Zr₂LiNa₃S₆ [C2/m] | r²SCAN | EFG tensor eigenvalue V_zz for Li 0.007 ×10²¹ V/m² | EFG asymmetry (Li) 0.24 | size of the Li NMR quadrupolar coupling C_Q 0.0066 MHz | highest-frequency Li NQR line 0.0033 MHz | EFG tensor eigenvalue V_zz for Zr 0.147 ×10²¹ V/m² | EFG asymmetry (Zr) 0.87
MoZnMg₂O₆ [R3] | r²SCAN | position of the strongest Raman peak 87 cm-1 | integrated intensity of the strongest Raman line as a percentage of the total 39 | absolute Raman efficiency of the dominant peak 830 ×10⁻⁹ per cm per sr | sum of the scattering efficiencies of all Raman lines 2100 ×10⁻⁹ per cm per sr | isotropic average of the electronic dielectric tensor 4.31
Pd₃Ca₂O₈ [R-3m] | r²SCAN+SOC (remark: The undoped crystal's own electrons and holes change the coefficient by 10 μV/K or more up to 10¹⁹ per cm³ at 900 K, and the second set's often at heavier doping and lower temperature too. Those values, of which some even have their sign reversed, hang on the gap, and on giving electrons and holes the same relaxation time. r2SCAN usually makes a gap too narrow. HSE06 gives these bands a gap of 2.78 eV; The holes are so heavy that they may hop rather than move in bands, which the calculation assumes) | Seebeck coefficient S (undoped, DOS scattering, 600 K) -777 uV/K | Seebeck coefficient S (undoped, DOS scattering, 900 K) -568 uV/K
Pd(111)–orthorhombic perovskite-structured LaScO₃(001) interface | r²SCAN+rVV10 (remark: this method failed a lab check: a work of adhesion's change between two substrates) | ideal work of separation (W_sep) 1.50 J/m^2 | min(W_sep, 2γ_metal) 1.50 J/m^2 | contact angle (CA) 102 °
Ca4SnS5 [I4], at 600 K | r²SCAN | frequency at which the normalised accumulated lattice thermal conductivity reaches 50% 61 cm-1 | frequency at which the normalised accumulated lattice thermal conductivity reaches 90% 205 cm-1
Cd₄MgTe₅ [R3m] | HSE06 | calculated smallest direct gap 1.78 eV | calculated band-gap energy (incl. SOC) 1.48 eV | calculated spin-orbit-corrected direct band-gap energy 1.48 eV
TiVInC [P63mc] | r²SCAN (remark: metallic, and in good metals electrons carry most of the heat) | electronic contribution to the thermal conductivity at 300 K (Wiedemann–Franz law) 16 W m⁻¹ K⁻¹ | B/G 1.37 | longitudinal sound velocity v_L 6.47 km s⁻¹ | sound velocity v_T (shear mode) 3.93 km s⁻¹ | average sound velocity 4.34 km s⁻¹ | Debye temperature (Θ_D) 535 K | amorphous limit of the lattice thermal conductivity 1.4 W m⁻¹ K⁻¹
HgBaS₂ [Pmc2₁], temperature: 100 | r²SCAN | largest principal value of the r2SCAN BTE lattice thermal conductivity tensor at 100 K 4.35 W m⁻¹ K⁻¹ | isotopically pure average lattice thermal conductivity at 100 K (r2SCAN, BTE) 3.17 W m⁻¹ K⁻¹ | 4-phonon to total scattering rate ratio for heat-carrying modes (phonon BTE, r2SCAN, 100 K) 6.3 % | cutoff MFP giving half of the total lattice thermal conductivity at 100 K by the BTE with the r2SCAN meta-GGA 49.7 nm | κ_lat along the a axis at 100 K from the phonon Boltzmann equation in r2SCAN 4.35 W m⁻¹ K⁻¹ | component of the lattice thermal conductivity tensor along b at 100 K (DFT-r2SCAN, BTE) 2.07 W m⁻¹ K⁻¹
CaUO₈Se₂ [P-1] | r²SCAN | EFG tensor eigenvalue V_zz for Ca -2.40 ×10²¹ V/m² | EFG asymmetry (Ca) 0.94 | size of the Ca NMR quadrupolar coupling C_Q 2.37 MHz | highest-frequency Ca NQR line 0.460 MHz | EFG tensor eigenvalue V_zz for U 87.5 ×10²¹ V/m² | EFG asymmetry (U) 0.17
CoGeO₂ [Cm] | r²SCAN+rVV10 (remark: not the ground state) | calculated E_g^dir 0.227 eV
SnAlPt₂Sr [P4/nmm] | r²SCAN | reflectance at 450 nm 45 % | reflectance at 550 nm 55 % | reflectance at 633 nm 65 % | reflectance at 650 nm 67 %
AlNi₂ [I4/mcm] | PBEsol | heat of formation -0.2 eV/atom
Mn3Fe3Co2Ni2 [P4mm], -2.25% biaxial strain in the (001) plane, other dimensions held | PBEsol (remark: doubtful) | mean NN distance 2.380 Å | d_min(Ni–first shell) 2.380 Å | maximum first-shell Ni–neighbour separation r_max 2.468 Å
NaF [P63/mmc], temperature: 300 | Boltzmann equation in PET-MAD, on a structure that the potential relaxed and DFT didn't | proportion of lattice thermal conductivity due to interband phonon tunnelling at 300 K (Boltzmann transport, machine-learned interatomic potential) 4.02 % | τ_4ph⁻¹/τ_tot⁻¹ for heat-carrying phonons at T = 300 K (machine-learned potential, Boltzmann equation) 25.0 % | Λ_50 at 300 K (phonon BTE, MLIP) 10.0 nm | lattice thermal conductivity along the a axis at 300 K from the Boltzmann transport equation with a machine learning interatomic potential 9.44 W m⁻¹ K⁻¹ | b-axis lattice thermal conductivity at 300 K (machine-learned interatomic potential, phonon BTE) 9.44 W m⁻¹ K⁻¹ | lattice contribution to the c-axis thermal conductivity at 300 K from Boltzmann transport theory with a machine learning potential (MLP) 8.58 W m⁻¹ K⁻¹; vs experiment: NaF (Fm-3m): thermal conductivity = 10.5 W/(m K) (polycrystal, 273 K, pressed at 8000 atm), thermal conductivity = 16.5 W/(m K) (300 K)
GaIn₂As₃ [I-4m2], neutral V(In), μ_In at the In-rich limit | r²SCAN+rVV10 (remark: ends as As on In's site beside a vacancy of As) | defect formation energy without geometry optimisation 4.16 eV
RbGdCdS3 [Cmcm] | HSE06 | calculated smallest direct gap 3.64 eV
AlPd₂(100) slab [Pnma], 5.4 Å thick film | HISS+SOC | density of states N(E) averaged over approximately E_F ± 0.2 eV 0.379 states/eV per atom
Mg5PdAu6 [Immm] | r²SCAN | single-crystal elastic constant C11 157 GPa | single-crystal elastic constant C12 102 GPa | single-crystal elastic constant C13 53.0 GPa | single-crystal elastic constant C22 110 GPa | single-crystal elastic constant C23 100 GPa | single-crystal elastic constant C33 152 GPa
CuSe [F-43m], treated as non-magnetic | r²SCAN+rVV10 | calculated bandgap 0.0 eV
CuCo₈ [I4/mmm] | r²SCAN+SOC | net spin magnetization 1.76 T
triclinic perovskite NiBiO₃ | r²SCAN+U | effective mass m_n* for electrons 21° away from the a axis 1.2 m_0 | effective electron mass at 9° to the ab-plane normal 1.6 m_0 | m_e* at 22° from the (010) plane normal 2.8 m_0
Al4GeO8 [C2/m], O vacancy, site 4i at 0.36 0 0.54, in the growth that favours it most | r²SCAN with HSE06 band edges (remark: further charges may be stable) | ΔE_f(q = +2) with the Fermi energy at the VBM -3.36 eV | ΔE_f(q = +1) with the Fermi energy at the VBM 0.77 eV | ΔE_f(q = 0) with the Fermi energy at the VBM 4.49 eV
trirutile-type Li₂GeF₆ | r²SCAN | single-crystal elastic constant C11 97.4 GPa | single-crystal elastic constant C12 51.7 GPa | single-crystal elastic constant C13 28.7 GPa | single-crystal elastic constant C33 118 GPa | single-crystal elastic constant C44 33.5 GPa | single-crystal elastic constant C66 46.3 GPa
Ga₂Co₃La [P6/mmm] | r²SCAN | ρλ figure of merit along the worst transport axis 28.1 ×10⁻¹⁶ Ω m²
NbZrBi₃O₉ [P2₁] | r²SCAN | electron band mass 0.72 m_0
Nb₂Ba₄O₉ [P6₃/m] | GW (G0W0@r²SCAN) | calculated smallest direct gap 5.66 eV | Z(VBM) 0.76 | spectral weight of the quasiparticle peak at the CBM 0.81 | calculated band-gap energy (incl. SOC) 5.65 eV | calculated spin-orbit-corrected direct band-gap energy 5.65 eV
PtPd₂Ca₅ [I4/mcm] | r²SCAN | Pd 4d electron count per atom (filled states) 9.7 | centroid of the occupied Pd 4d PDOS (E_F = 0) -3.05 eV | Pt 5d electron count per atom (filled states) 9.5 | centroid of the occupied Pt 5d PDOS (E_F = 0) -2.75 eV
Pd₄Ti [I4/m] | r²SCAN | average QTAIM charge of Ti 1.58 e | average QTAIM charge of Pd -0.40 e
SnBeAg₂S₄ [I-4], Al(Be) | r²SCAN with HSE06 band edges (remark: further charges may be stable) | unpaired electron number in the q = +1 state 0.00 | unpaired electron number in the q = 0 state 1
AlIrTh [P-62m] | r²SCAN | modulus of rigidity (G) 51.2 GPa | Young's modulus (Y) 137 GPa | Poisson coefficient 0.34 | calculated density 12.1 g/cm3 | inverse volume compressibility 135 GPa | Ranganathan–Ostoja-Starzewski anisotropy index 0.20
Fe₃O₄ [Cmcm], As(O) (site 2 of 3), 1 of 24 replaced | MS-B86bl (remark: doubtful: the cells may differ in a second way, such as a distortion that only some of them made, so their differences needn't come from the stated change) | density of states N(E) averaged over approximately E_F ± 0.4 eV 0.287 states/eV per atom | spin polarization P close to the Fermi level 18.32 % | total spin magnetic moment of the cell 1.041 Bohr magnetons
GeSb2Te4 [R3m], Te on Ge's site, in the growth that favours it most | r²SCAN+rVV10 with HSE06 band edges (remark: further charges may be stable) | defect formation enthalpy with the Fermi energy at midgap 0.97 eV